DFT-HSE06 run on Si2Ge3C in Imm2, no. 44 finished: volume per atom = 17.8 Å3/atom
r2SCAN+rVV10 run on C14H10CuN2O11Sr in P-1, no. 2 finished: volume per atom = 9.5 Å3/atom
r2SCAN+U run on Fe6Ti4O15 in P-1, no. 2 finished: volume per atom = 10.5 Å3/atom
DFT-HSE06 run on half-Heusler MnPtSn finished: volume per atom = 20.4 Å3/atom [measured: volume 20.47 Å³/atom (diffraction)]